Calculations on Au$_3$Zn$_2$ intermetallic in I4/mmm, No. 139 with DFT-r2SCAN yield a calculated band gap of 0.00 eV.
With DFT-r2SCAN, we obtain for SrIrZn$_3$ intermetallic in P4/nmm, No. 129 a calculated band gap of 0.00 eV.
With DFT-HSE06, we obtain for W$_3$Rh$_5$ intermetallic in Amm2, No. 38 (under 1.5 GPa) a calculated band gap of 0.00 eV.
Calculations on the lead tin sulfide PbSnS$_2$ in Amm2, No. 38 ((001)-plane biaxial strain: -1%) with GW (G₀W₀@r2SCAN) yield a calculated band gap of 0.63 eV. Measurements on unstrained PbSnS2 (Pnma) find an optical gap of 1.05 eV.
Calculations on the (110) surface of YMoN3 in P21/m (11.9 Å film) with HISS+SOC yield a calculated band gap of 2.86 eV.
With TASK, we obtain for Hf$_2$N$_2$Se in P$\bar{3}$m1, No. 164 a calculated band gap of 1.38 eV.
With HISS+SOC, we obtain for Ga3AlN3As in P3m1 (+1.2% shear strain between [1-100] and [11-20]) a calculated band gap of 0.00 eV.
With DFT-PBEsol, we obtain for the iron cobalt silicide FeCoSi in Pnma, No. 62 (under 10 GPa) a calculated band gap of 0.00 eV.
With DFT-HSE06, we obtain for Sr3CaCuCo3O12 in Pm a calculated band gap of 0.00 eV.
With r2SCAN+rVV10, we obtain for ordered BePbAs$_{0.5}$P$_{1.5}$ in C2, No. 5 a calculated band gap of 0.13 eV.
Calculations on Zn$_4$PbSe$_2$Te$_3$ in R3m, No. 160 (using the CdZn$_4$Se$_2$Te$_3$ cell parameters) with PBEsol+D3(BJ) yield a calculated band gap of 0.83 eV.
Calculations on Zr$_3$GeO in Cmcm, No. 63 with DFT-r2SCAN yield a calculated band gap of 0.00 eV.
Calculations on C5H13KN2O9P2 in P-1 with r2SCAN+rVV10 yield a calculated band gap of 4.30 eV.
Calculations on the magnesium palladium arsenide Mg$_2$Pd$_3$As in R$\bar{3}$m, No. 166 with DFT-r2SCAN yield a calculated band gap of 0.00 eV.
Calculations on BeHgCdTe3 in Imm2 (on the lattice of BeHgZnTe3) with PBEsol+SOC yield a calculated band gap of 0.50 eV.
Calculations on Pd$_{12}$SiBi$_3$ in P4/mmm, No. 123 with DFT-r2SCAN yield a calculated band gap of 0.00 eV.
With DFT-HSE06, we obtain for MgK$_2$Cl$_2$I$_2$ in I4/mmm, No. 139 (under 2 GPa) a calculated band gap of 4.93 eV.
Calculations on USm2NaS6 in R3, no. 146 with DFT-HSE06 (remark: 4f levels left out) yield a calculated band gap of 2.86 eV.
Calculations on ScLaO3 in C2/c with DFT-HSE06 yield a calculated band gap of 5.72 eV. In the lab, ScLaO3 (Pnma) shows a band gap of 6.0 eV (onset of optical conductivity).
Calculations on the yttrium rhodium germanide Y$_4$Rh$_7$Ge$_6$ in Cmmm, No. 65 with DFT-r2SCAN yield a calculated band gap of 0.00 eV.
Calculations on Nb$_2$Ag intermetallic in Fmmm, No. 69 with DFT-HSE06 yield a calculated band gap of 0.00 eV.
Calculations on the (11-20) surface of CsRbHCl in R3m (9.1 Å film) with DFT-HSE06 yield a calculated band gap of 3.51 eV.
Calculations on the indium sulfide In$_2$S$_3$ in Cm, No. 8 with DFT-HSE06 yield a calculated band gap of 1.92 eV. When In2S3 (I41/amd) is measured, the band gap is 2.1 eV.
With DFT-HSE06, we obtain for the rubidium gold bromide RbAuBr$_2$ in R$\bar{3}$m, No. 166 a calculated band gap of 4.48 eV.